| crystal | symmetry | system | functional | remark | result | lab value |
|---|---|---|---|---|---|---|
| tetragonal Al2PtAcGe | #107 | - | r2SCAN | - | average Bader volume per Ac atom 24.5 Å³; average Bader volume per Pt atom 34.7 Å³; average Bader volume per Al atom 9.5 Å³; average Bader volume per Ge atom 26.7 Å³ | - |
| monoclinic Cs2SiTe2Se | #12 | - | HSE06 | - | theoretical bandgap energy 2.53 eV | - |
| orthorhombic gallium(III) sulfide (Ga2S3) | #44 | - | evGW0@r2SCAN | - | theoretical direct band gap 3.360 eV | Ga2S3 (Cc): band gap 3.2 eV |
| PbTaNbO6 | P-31c | - | r2SCAN | - | energy above hull (E_hull) 31 meV atom⁻¹; cohesive energy per atom 6.46 eV atom⁻¹; density 7.34 g/cm³; DFT+SOC formation energy -2.615 eV atom⁻¹ | - |
| rhombohedral Zn2AgMg4Ba | #166 | - | r2SCAN | - | spectral width of the indefinite-permittivity range 0.00 eV; mean ε2 over 800–2500 nm (interband only, no Drude term) 42 | - |
| monoclinic Cu2Pd8Mn | #12 | - | r2SCAN | - | g(EF) 0.82 per eV per atom | - |
| orthoferrite TmFeO3 | - | - | r2SCAN+U | - | nearest-neighbour bond length d(Fe–O) 2.00 angstrom; nearest-neighbour bond length d(Tm–O) 2.18 angstrom | - |
| monoclinic SnHgAg2TeS3 | #8 | conduction electrons | HSE06+SOC | - | maximum power factor per unit relaxation time (PF/τ) for Seebeck magnitudes ≥ 100 μV/K at 900 K 6.7 ×10¹⁰ W/(m K² s) | - |
| ZnCo2Cl6 | C2/c | - | r2SCAN+U+rVV10 shifted to the HSE06 gap | - | photon energy at which the direct absorption coefficient reaches 1 μm⁻¹ 4.60 eV; theoretical absorption onset energy minus bandgap 0.05 eV; photon energy at which the direct absorption coefficient reaches 10 μm⁻¹ 4.73 eV; coefficient of direct absorption for 589 nm light 0.00 per μm; maximum theoretical PV efficiency for a 0.5-micrometer-thick absorber (direct absorption only) 0.0 % | - |
| monoclinic In2Li2SiSe6 | #9 | - | PBE+D3 | - | unit-cell edge length a 12.611 angstrom; cell length b 7.256 angstrom; c lattice constant 12.567 angstrom; unit-cell angle β 110.39 ° | a = 12.621, b = 7.379, c = 12.58 Å (single crystal, 296 K, single-crystal diffraction, on the paper's own axes) |
| monoclinic Ti3BTe | #11 | - | r2SCAN | - | density of states at the Fermi level with spin-orbit coupling 0.65 per eV per atom | - |
| tetragonal MoTiSi | #129 | - | LDA | - | cell volume per atom 14.8 Å³ per atom | - |
| CsSmS2 | R-3m | - | GW (G₀W₀@r2SCAN) | 4f levels left out | theoretical smallest direct band-gap energy Eg,dir 4.28 eV; QP renormalization factor Z_VBM 0.77; CBM quasiparticle weight Z 0.82 | - |
| hexagonal Sn2CuMg3Y3 | #189 | - | r2SCAN | - | unscreened Drude plasma energy 1.57 eV; minimum unscreened ħω_p over polarizations 1.31 eV; lowest bulk plasmon energy 13.41 eV; quasi-static Q_LSPR (−ε1/ε2) at 633 nm 0.21; solar absorptance of an opaque sample 45 %; visible transmittance T_vis at a film thickness of 10 nm 25 % | - |
| CaRhO6I | P312 | on the lattice of BaRhO6I | r2SCAN | doubtful: two programs disagree under PBEsol | minimum optical phonon frequency ω_min at the Γ point (imaginary modes negative) -45.69 cm^-1 | - |
| TlBiO2 | I-4 | - | Meep, on r2SCAN with the gap of HSE06 | - | wire-grid polarizer extinction ratio at 248 nm 38.3 dB; wire grid polarizer transmission (248 nm) 44 % | - |
| orthorhombic RuFe5V6 | #71 | - | r2SCAN | - | vanadium 3d density of states at the Fermi energy per eV per vanadium atom 1.19; iron 3d density of states at the Fermi energy per eV per iron atom 0.52; ruthenium 4d density of states at the Fermi energy per eV per ruthenium atom 0.36 | - |
| PdSi0.25Sn0.75 | #62 | chemically disordered alloy | r2SCAN | - | mean Pd–Si NN distance 2.56 angstrom; mean Pd–Sn NN distance 2.73 angstrom | - |
| WSb2O6 | P-1 | - | r2SCAN | - | cell volume per atom 14.3 Å³ per atom | volume 14.04 Å³/atom (295 K, diffraction) |
| rhombohedral DyRbO2 | #166 | Dy-site Mg | r2SCAN with HSE06 band edges | - | N_unpaired (excluding 4f, q = +1) 0.00; N_unpaired (excluding 4f, q = 0) 1; N_unpaired (excluding 4f, q = -1) 0.00 | - |
| B-tantala | - | (100)-plane biaxial strain: -2% | CHGNet 0.3.0 (machine-learned potential) | - | E(ε) − E(0) 6.884 meV atom⁻¹; avg. in-plane stress (+ = tension) -4.556 GPa | - |
| CaAu2Se2 | P-3m1 | - | MACE-MPA-0 (machine-learned potential) | - | formation energy per atom -0.68 eV atom⁻¹ | - |
| MgYIr4 | F-43m | - | rVV10 | - | DOS near EF (about ±0.2 eV) 0.954 states/eV per atom | - |
| orthorhombic ScLuS2BrCl | #25 | - | SevenNet-l3i5+D3(BJ) (machine-learned potential) | - | minimum optical phonon frequency ω_min at the Γ point (imaginary modes negative) 55.95 cm^-1 | - |